First-principles data

| formula | symmetry | system | theory | remark | result |
|---|---|---|---|---|---|
| Ca3CoRhO6(11-20) surface | R-3c, no. 167 | 2 Ca termination above 2 O | r2SCAN meta-GGA | - | tensile surface stress τ averaged over in-plane directions 0.9 N/m |
| Y8CoGa3 | P63mc | - | r2SCAN meta-GGA | - | mean Y Bader volume 19.4 Å^3; mean Co Bader volume 34.8 Å^3; mean Ga Bader volume 38.3 Å^3 |
| Co2NiZnGa2 | P-3m1, no. 164 | - | r2SCAN meta-GGA | - | E(lowest collinear) − E(spin spiral) 0.0 meV per magnetic atom; turn angle per unit length of the magnetic spiral 0 ° per nm; deviation from collinearity of the nearest mutually rotated spins in the spin spiral 0.00 degrees; fraction of the spin-twist energy cost canceled by competing exchange interactions 15 % |
| MnZrF6 (manganese hexafluorozirconate) | R-3, no. 148 | - | DFT (PBEsol) | - | net magnetization 0.62 μ_B/atom |
| Rh3Si | I4/mcm, no. 140 | - | r2SCAN meta-GGA | - | enthalpy of formation -0.52 eV per atom |
| Cs2BeCrSe4 | Fddd, no. 70 | - | r2SCAN + spin-orbit coupling | - | m_orb(Cr) for M ∥ b -0.003 Bohr magnetons; Cr orbital magnetic moment (spin quantization axis along c) -0.005 Bohr magnetons |
| AgCoMnCl6 | P-31c | - | r2SCAN+U | - | D(E_F) 0.31 per eV per atom |
| Ca5Pd4Pt | P4/mmm | - | r2SCAN meta-GGA | - | orbital-resolved DOS at E_F for Ca 3d (eV⁻¹ per Ca atom) 0.22; orbital-resolved DOS at E_F for Pd 4d (eV⁻¹ per Pd atom) 0.12; orbital-resolved DOS at E_F for Pt 5d (eV⁻¹ per Pt atom) 0.087 |
| Rb2CrCl5·H2O | Pnma, no. 62 | - | a test of r2SCAN+U's magnetic order (no splitting calculated) | not an altermagnet, but too close in energy to one to be ranked | mean AM spin splitting at the HSE06 level 0.000 eV |
| AgPbBrCl2 | P2_1/m, no. 11 | - | r2SCAN+rVV10 | - | m*_DOS (electrons) 0.46 m_0; conduction band effective density of states N_c at 300 K 7.8e+18 cm⁻³; energy of the next conduction band above the lowest one 1.04 eV; hole mass 3.1 m_0; valence-band density-of-states effective mass 6.9 m_0; effective density of states in the valence band at 300 K 4.5e+20 cm⁻³ |
| Ni3TeO6-type Mn2FeWO6 | - | - | PBE0 | the magnetic order is undecided | net magnetization 0.40 μ_B/atom |
| Mg2Cd4TeSSe4 | C2/m, no. 12 | -1.5% biaxial strain in the (001) plane | SevenNet-l3i5 (machine-learned potential) | - | strain energy per atom 3.300 meV per atom; mean in-plane stress σ_∥ (positive = tensile) -1.536 GPa |
| ordered Mg0.5Hg0.5Te(01-18) surface | R3m, no. 160 | HgTe (out of MgHgTe2) termination above MgHgTe2, from the bulk band edges | HSE06 hybrid DFT | - | E_vac − E_CBM 4.78 eV |
| MgZnGeO4 | P4_122, no. 91 | - | HSE06 hybrid DFT | - | calculated VBM–CBM gap 4.17 eV |
| Mn2Co4GaAl | P4/mmm, no. 123 | - | r2SCAN meta-GGA | - | plasma frequency 2.73 eV; rms Fermi velocity ⟨v_F²⟩^(1/2) 2.61 ×10⁵ m/s; product of electrical resistivity ρ and carrier mean free path λ 19.3 ×10⁻¹⁶ Ω m²; min. plasma freq. 2.71 eV; ω_p,max 2.77 eV; product of resistivity and electron mean free path along the most favourable axis 19.1 ×10⁻¹⁶ Ω m² |
| amorphous carbon-hydrogen (94 at.% C and 6 at.% H, mass density 3.098 g cm⁻³) | - | - | r2SCAN+rVV10 | a learned potential made the glass | Young's modulus (Y) 711.203 GPa; CN_avg 3.723; bond length (mean) 1.517 Å; formation energy per atom (E_form) 0.578 eV per atom; pressure (−Tr(σ)/3) 12.796 GPa |
| YSc3In2N6 | P3m1, no. 156 | - | DFT (PBEsol) | - | unit-cell edge length a 3.259 Å; lattice parameter c 15.82 Å; volumetric mass density 6.133 g/cm3; mean nearest-neighbour distance 2.282 Å |
| PuO(CO3) | P63/mmc | - | r2SCAN shifted to the HSE06 gap | - | refractive index extrapolated to infinite wavelength 1.80; high-frequency dielectric constant 3.25; refractive index at 589 nm 1.84; Δn (long-wavelength limit) 0.216; optical anisotropy Δn (589 nm) 0.243; Abbe coefficient 33 |
| K2Pt(IO3)6 | R-3 | electrons | HSE06 + spin-orbit coupling | The electrons are so heavy that they may hop rather than move in bands, which the calculation assumes | thermopower S with 1e+18 carriers/cm³ at 300 K -730 μV K⁻¹; thermopower S with 1e+19 carriers/cm³ at 300 K -532 μV K⁻¹; thermopower S with 1e+20 carriers/cm³ at 300 K -336 μV K⁻¹; thermopower S with 1e+21 carriers/cm³ at 300 K -152 μV K⁻¹ |
| GaAl5SbAs5 | Pmm2, no. 25 | - | PET-OMAD-S (machine-learned potential) | - | enthalpy of formation -0.36 eV per atom |
| TaNb3Te8 | P-6m2 | - | r2SCAN+rVV10 | - | Ta 5d electron count per atom (filled states) 4.1; tantalum 5d band centre (filled states only, Fermi level at zero) -2.44 eV; Nb 4d electron count per atom (filled states) 4.3; niobium 4d band centre (filled states only, Fermi level at zero) -2.36 eV; Te 5s electron count per atom (filled states) 1.8; tellurium 5s band centre (filled states only, Fermi level at zero) -11.20 eV |
| Zr2TiInN | P4/mmm, no. 123 | - | r2SCAN meta-GGA | - | net magnetization 0.00 μ_B/atom |
| In5Bi2Te | Cm, no. 8 | - | r2SCAN meta-GGA | - | unscreened plasma frequency ω_p from the r²SCAN functional 5.17 eV; 300 K resistivity of 8-nm-wide square nanowires calculated with the r²SCAN functional 55.5 μΩ cm; ρ_ph(77 K) from Ziman's formula with r2SCAN 12.81 μΩ cm; Drude momentum relaxation time at T = 300 K calculated with r²SCAN 3.4 fs; temperature coefficient of resistivity (TCR) due to electron-phonon scattering at 300 K, calculated with r2SCAN 0.337 % per K; ratio of the largest to the smallest principal resistivity calculated with r2SCAN 1.36 |
| Ti2Cu2Zn | Cmmm, no. 65 | - | r2SCAN meta-GGA | - | L* (CIELAB colour) 81; CIE a* 0.00; b* coordinate in CIELAB colour space 4; chroma (C*_ab) 4 |
| V2Ni8Ir | C2/m, no. 12 | - | r2SCAN meta-GGA | - | net magnetization 0.00 μ_B/atom |
| CeIrGeH | P-6m2, no. 187 | - | r2SCAN meta-GGA | - | magnitude of C_Q(H) 0.042 MHz; H NQR frequency ν_NQR (highest line) 0.031 MHz |
| Hf2SnPtSe8 | P2/m, no. 10 | - | vdW-DF | - | average volume per atom 27.3 Å³/atom |
| Y3AsTe2 | C2/m, no. 12 | - | r2SCAN+rVV10 | - | avg. Bader charge (Y) 1.69 e; avg. Bader charge (As) -2.10 e; avg. Bader charge (Te) -1.49 e |
| Mn2RhSe4 | Cm, no. 8 | - | r2SCAN meta-GGA | without LO-TO splitting | highest phonon wavenumber at q = 0 (without LO–TO splitting) 241 cm-1 |
| Ti5Zn3 | P4/mmm, no. 123 | - | r2SCAN meta-GGA | - | D(E_F) 0.74 per eV per atom |
| ZnGeF6 (zinc hexafluorogermanate) | R-3, no. 148 | - | a hybrid's calculation of manganese's light (HSE06 ΔSCF on r2SCAN+U's structure, scaled to measurement) | - | photon energy of Mn(II) emission 2.296 eV |
| Gd4Hf3O12 | P-1, no. 2 | - | r2SCAN shifted to the HSE06 gap | - | refractive index extrapolated to infinite wavelength 2.00; high-frequency dielectric constant 3.99; refractive index at 589 nm 2.03; Δn (long-wavelength limit) 0.034; optical anisotropy Δn (589 nm) 0.037; Abbe coefficient 47 |